First-principles data

PBEsol predicts that CuN3 in I41/a has a volume of 12.7 A^3/atom. r2SCAN gives Cu1 Si1 Tb1 in P6$_{3}$/mmc a volume of 18.7 A^3/atom. LAK predicts that PdAgO2 in Pmmm (+2% biaxial strain in the (001) plane) has a volume of 14.7 A^3/atom. SG4 predicts that alpha-Ti in P6$_{3}$/mmc has a volume of 16.8 A^3/atom. When it is measured, the volume is 17.66 Å³/atom (diffraction). r2SCAN gives Mn2Al5 in P63/mmc a volume of 14.6 A^3/atom. PET-OMat-S (machine-learned potential) gives La1 N2 Y1 in P4/mmm (1 + 1 superlattice) a volume of 16.8 A^3/atom. rev-vdW-DF2 gives S in P3$_{2}$21 (+1.5% uniaxial strain along [0001]) (remark: doubtful: it relaxed to a cell whose proportions differ from the given one's by over 8%) a volume of 23.9 A^3/atom. As measured, unstrained S (Fddd) has a volume of 25.52 Å³/atom (diffraction). r2SCAN gives H1 Li1 Nd2 O3 in Immm a volume of 11.6 A^3/atom. r²SCAN+U predicts that a random alloy of Zn0.25Ni0.75Cr2O4 in Fd-3m has a volume of 10.3 A^3/atom. r2SCAN gives Ba12Ga7O in R-3 a volume of 39.1 A^3/atom. r²SCAN+rVV10 gives CsYAs2S7 in C2 a volume of 28.2 A^3/atom. optB86b-vdW gives In2PSb in C2/m a volume of 24.6 A^3/atom.